Reported measurements

EuAl4 (I4/mmm, Z = 2, single crystal, 188 K, single-crystal X-ray diffraction) | measured | volume of the conventional unit cell 218 Å³
NaVTeO5 (P21/c, Z = 4, 293 K, diffraction) | measured | volume of the conventional unit cell 444.6 Å³
V2AlC (P63/mmc, 8 atoms per cell) | measured | volume of the conventional unit cell 96.69 Å³
KNbO3 (tetragonal, P4mm, 5 atoms per cell, phase above 224 C) | measured | volume of the conventional unit cell 64.93 Å³
NiO (fcc, Fm-3m, 8 atoms per cell, cubic phase above 210 C) | measured | volume of the conventional unit cell 73.8 Å³
C14H20N2NiO8S2 (P-1, 47 atoms per cell, 296 K, diffraction) | measured | volume of the conventional unit cell 456.7 Å³
C4H9FeN2O2S (C2/m, 76 atoms per cell, 173 K, diffraction) | measured | volume of the conventional unit cell 805.6 Å³
BaGa4Se7 (Pc, 24 atoms per cell, 93 K, diffraction) | measured | volume of the conventional unit cell 624.1 Å³
Sr2RuO4 (I4/mmm, Z = 2, 300 K, neutron powder diffraction) | measured | volume of the conventional unit cell 190.9 Å³
FeAsH4O6 (Pbca, Z = 8, diffraction) | measured | volume of the conventional unit cell 918.2 Å³
Cu2ZnSnSe4 (I-4, Z = 2, powder) | measured | volume of the conventional unit cell 369 Å³
Ta2B (I4/mcm, 12 atoms per cell, diffraction) | measured | volume of the conventional unit cell 162.7 Å³
ZrIr2 (MgCu2 type (C15), Fd-3m, Z = 8) | measured | volume of the conventional unit cell 396.4 Å³
PuH2 (fcc, Fm-3m, Z = 4) | measured | volume of the conventional unit cell 153.9 Å³
BaTeW2O9 (P21, Z = 2, 293 K, diffraction) | measured | volume of the conventional unit cell 363.3 Å³
CoK6Se4 (Na6ZnO4 type, P63mc, 22 atoms per cell) | measured | volume of the conventional unit cell 709.3 Å³
TaTeH6C2Cl5 (Cmc21, Z = 4, 100 K, diffraction) | measured | volume of the conventional unit cell 1035 Å³
TaC (fcc, Fm-3m, 8 atoms per cell) | measured | volume of the conventional unit cell 89.04 Å³
Ti3Sb (A15, Pm-3n, Z = 2) | measured | volume of the conventional unit cell 142.4 Å³
YRhAl (orthorhombic TiNiSi-type, Pnma, Z = 4, Pnma setting, powder XRD) | measured | volume of the conventional unit cell 227.1 Å³
YMnO3 (hexagonal, P63cm, Z = 6, 300 K, powder X-ray diffraction) | measured | volume of the conventional unit cell 372.1 Å³
Ti5FeSb2 (I4/mcm, 32 atoms per cell, diffraction) | measured | volume of the conventional unit cell 568.4 Å³
BaMg2Pd (Cmcm, Z = 4, single crystal, single-crystal X-ray diffraction) | measured | volume of the conventional unit cell 432.2 Å³
LaTiNO2 (alloy, Imma, Z = 4, powder diffraction) | measured | volume of the conventional unit cell 245.9 Å³